{"formula": "CaPt4Au8", "sg": "I4/mmm, #139", "xc": "r2SCAN", "field gradient Vzz (Ca) [×10²¹ V/m²]": 1.54, "field gradient's asymmetry (Ca)": 0.00, "quadrupole coupling size (Ca) [MHz]": 1.52, "highest NQR line (Ca) [MHz]": 0.325}
{"formula": "La3Pd2Zn4", "sg": "C2/m", "xc": "r2SCAN", "nearest neighbours (Zn–Zn) [Å]": 2.57, "nearest neighbours (Pd–Zn) [Å]": 2.61, "nearest neighbours (La–Pd) [Å]": 3.17}
{"formula": "Li5MoO5", "sg": "C2/m", "case": "(010) surface", "xc": "r2SCAN", "surface ionization energy [eV]": 2.97}
{"formula": "CoTcF6", "sg": "R-3, #148", "xc": "HSE06", "theoretical least direct gap [eV]": 4.76}
{"formula": "CoSbTe", "sg": "Pmn21, #31", "xc": "r2SCAN", "electron phonon coupling lambda": 0.07, "three lowest branches share of lambda [%]": 18, "superconducting temperature [K]": 0.00, "superconducting temperature anisotropic [K]": 0.00, "Sommerfeld coefficient with phonon enhancement [mJ/(K² mol of formula units)]": 1.4, "states of both spins at Fermi level [per eV per atom]": 0.19}
{"formula": "titanium(IV) selenide", "sg": "R-3m, #166", "xc": "LDA", "remark": "doubtful: it includes the strain energy of another functional's geometry", "energy of formation [eV/atom]": -1.12}
{"formula": "Y3HfSb5", "sg": "P63/mcm, #193", "xc": "r2SCAN+rVV10", "plasma frequency [eV]": 3.20, "rms Fermi velocity [×10⁵ m/s]": 4.91, "resistivity times mean free path [×10⁻¹⁶ Ω m²]": 30.3, "lowest plasma frequency [eV]": 1.84, "highest plasma frequency [eV]": 4.89, "resistivity times mean free path along best axis [×10⁻¹⁶ Ω m²]": 16.8}
{"formula": "potassium molybdate(VI)", "sg": "C2/m, #12", "xc": "r2SCAN", "bulk modulus [GPa]": 33}
{"formula": "Ca2AlCrO5", "sg": "Ima2", "xc": "r2SCAN", "energy of formation [eV/atom]": -3.07}
{"formula": "MnPS4", "sg": "C2/m, #12", "xc": "r2SCAN+rVV10", "rms displacement along one axis at 298 K (Mn) [Å]": 0.077, "rms displacement along one axis at 298 K (P) [Å]": 0.088, "rms displacement along one axis at 298 K (S) [Å]": 0.084}
{"formula": "Cs2KPtO2", "sg": "Pnnm, #58", "xc": "r2SCAN+rVV10", "effective density of valence states at 300 K [per cm³]": 8.5e+20, "distance to the next valence band of its spin [eV]": 0.00, "distance to the valence top of the other spin [eV]": 0.28}
{"formula": "Zn5In2Te8", "sg": "I-4m2, #119", "xc": "r2SCAN's bands fitted to HSE06's (with spin-orbit coupling)", "band gap of the bands used, in HSE06 with spin-orbit coupling [eV]": 1.25}
{"formula": "Cmc21 SrBi2Ta2O9(100) on I41/a BaWO4(001)", "xc": "r2SCAN+rVV10 with HSE06 band edges", "valence offset (film less substrate) [eV]": 0.76, "conduction offset (film less substrate) [eV]": -1.73}
{"formula": "Ba3Fe2TiO9", "sg": "P63mc, #186", "xc": "r2SCAN+U", "mean Bader basin volume (Ba) [Å³]": 21.2, "mean Bader basin volume (Fe) [Å³]": 7.0, "mean Bader basin volume (Ti) [Å³]": 6.8, "mean Bader basin volume (O) [Å³]": 12.4}
{"formula": "AgHg2AlS4", "sg": "I-42m, #121", "case": "Ag-on-Hg antisite (AgHg), growth conditions most conducive to defect formation", "xc": "r2SCAN with HSE06 band edges", "formation energy with Fermi level in mid gap [eV]": 0.39}
{"formula": "magnesium monoxide", "sg": "Fm-3m, #225", "xc": "r2SCAN", "remark": "without LO-TO splitting", "top optical phonon [cm-1]": 399, "measured": "highest zone-centre phonon = 396 cm⁻¹ (rocksalt, single crystal, 300 K, infrared spectroscopic ellipsometry)"}
{"formula": "Na3Al2(PO4)2F3", "sg": "Cmc21", "xc": "r2SCAN", "electrons per atom (filled shells, Al 3p)": 0.7, "band centre from the valence band top (filled shells, Al 3p) [eV]": -5.55, "electrons per atom (filled shells, P 3p)": 1.1, "band centre from the valence band top (filled shells, P 3p) [eV]": -5.41, "electrons per atom (filled shells, O 2p)": 5.1, "band centre from the valence band top (filled shells, O 2p) [eV]": -3.05}
{"formula": "cadmium(II) selenide", "sg": "Cmc21, #36", "xc": "GLLB-SC", "theoretical band gap [eV]": 1.45, "measured": "CdSe (phase not stated): band gap = 1.7 eV (bulk macrocrystals)"}
{"formula": "ZrSeS on Mo0.5W0.5Se2", "xc": "HSE06 with r2SCAN's spin-orbit shift", "theoretical lower sheet's gap [eV]": 1.76, "theoretical upper sheet's gap [eV]": 1.38}
{"formula": "Sr3SbBr3", "sg": "Pm-3m, #221", "xc": "SG4", "hole mass (harmonic mean over directions) [m_e]": 0.307, "shear modulus (Hill average) [GPa]": 17.08, "Young's modulus (Hill average) [GPa]": 42.51, "elastic constant C11 [GPa]": 69.60, "elastic constant C12 [GPa]": 6.80}
{"formula": "LiTi3O4 (3 1 -1)", "sg": "C2/m, #12", "xc": "r2SCAN", "surface energy [J/m2]": 1.04}
{"formula": "AuV2O6", "sg": "P-1, #2", "xc": "r2SCAN+U", "highest phonon frequency [cm-1]": 915, "highest longitudinal phonon frequency at gamma [cm-1]": 915, "mean phonon frequency [cm-1]": 382, "Debye temperature of the mean phonon frequency [K]": 734, "widest phonon gap [cm-1]": 16, "zero point energy [meV/atom]": 71.1}
{"formula": "CoPt", "sg": "I41/amd, #141", "xc": "r2SCAN", "magnetisation [T]": 1.05, "spin polarisation at Fermi level [%]": -55, "measured": "CoPt (L1_0, P4/mmm): saturation magnetisation = 1.01 T"}
{"formula": "MnV11N6H2", "sg": "Cm, #8", "case": "double counting: following, bands: r2scan, kelvin: 600", "xc": "r2SCAN+DMFT at 600 K", "magnetic ions' share of the states at the poorer edge of the gap by DMFT, taken as 0 if there is no gap or a wide band sets it [%]": 0.00}
{"formula": "GdY3V4O16", "sg": "C222, #21", "xc": "r2SCAN", "mean phonon frequency (Gd) [cm-1]": 136, "mean phonon frequency (Y) [cm-1]": 181, "mean phonon frequency (V) [cm-1]": 431, "mean phonon frequency (O) [cm-1]": 431}
{"formula": "YCrO4F", "sg": "C2/m, #12", "xc": "r2SCAN", "bulk over shear modulus": 2.76, "longitudinal sound speed [km/s]": 5.67, "transverse sound speed [km/s]": 2.80, "mean sound speed [km/s]": 3.15, "Debye temperature [K]": 380, "minimum lattice thermal conductivity [W/(m K)]": 1.0}
{"formula": "Hf2VAl3", "sg": "P63/mmc", "xc": "r2SCAN", "bulk modulus [GPa]": 128}
{"formula": "Y6AgAl2", "sg": "Immm, #71", "xc": "r2SCAN", "resistivity times mean free path along worst axis [×10⁻¹⁶ Ω m²]": 74.2, "spin polarisation of current [%]": 17}
{"formula": "NiAl(110) on HfO2(−111) (baddeleyite structure)", "xc": "r2SCAN+rVV10 with HSE06 band edges", "electron barrier [eV]": 1.95}
{"formula": "HoNi2Ge2", "sg": "I4/mmm", "xc": "r2SCAN", "mean Bader basin volume (Ho) [Å³]": 15.9, "mean Bader basin volume (Ni) [Å³]": 13.7, "mean Bader basin volume (Ge) [Å³]": 17.7}
{"formula": "KRh2As2", "sg": "I4/mmm", "xc": "r2SCAN", "energy of formation [eV/atom]": -0.71}
{"formula": "orthorhombic silicon(IV) sulfide", "xc": "B3LYP", "remark": "it relaxed far from the starting structure", "energy of formation [eV/atom]": -0.77, "measured": "formation enthalpy = -250.6 kJ/mol (298 K)"}